Calculated properties

r2SCAN gives Be5Ge2Si3N10 in P21 a cell volume per atom of 8.6 Å^3/atom.
r2SCAN gives orthorhombic MnFeP a cell volume per atom of 11.6 Å^3/atom.
r2SCAN gives Ge5SSe3Te in R3m (at p = 1.5 GPa) a cell volume per atom of 22.9 Å^3/atom.
revPBE0 gives In7As2Sb5 in R3m (under uniaxial strain of -0.75% in the [11-20] direction) a cell volume per atom of 33.4 Å^3/atom.
r2SCAN predicts that Mg4PdGa3 in Pmm2 has a cell volume per atom of 18.2 Å^3/atom.
r2SCAN predicts that La3Mg7Ga4 in C2/m has a cell volume per atom of 23.9 Å^3/atom.
optB88-vdW gives Al3Co2 in P-3m1 a cell volume per atom of 13.6 Å^3/atom.
r2SCAN+SOC predicts that BaZn2PtAu in I4mm has a cell volume per atom of 21.7 Å^3/atom.
r2SCAN gives GaAl3N4 in P3m1 (under uniaxial strain of +1.5% in the [0001] direction) a cell volume per atom of 10.8 Å^3/atom.
HSE06 gives V4ZnC2P in P-6m2 a cell volume per atom of 11.3 Å^3/atom.
r2SCAN+D4 predicts that Cd(NH3)F2 in Cm has a cell volume per atom of 10.0 Å^3/atom.
In the lab, Sr2MnMoO6 (P21/c) shows a volume of 12.81 Å³/atom (diffraction). r2SCAN+U gives Sr2MnMoO6 in P21/c a cell volume per atom of 12.8 Å^3/atom.
PET-OMAD-S (machine-learned potential) gives RbNbI4Cl2 in P-1 a cell volume per atom of 35.3 Å^3/atom.
r2SCAN predicts that LaYMg14 in P-6m2 has a cell volume per atom of 24.9 Å^3/atom.
r2SCAN predicts that CrRuFeAl in F-43m has a cell volume per atom of 12.6 Å^3/atom.
PBEsol predicts that Mn2Pd3Ni in C2/m has a cell volume per atom of 13.6 Å^3/atom.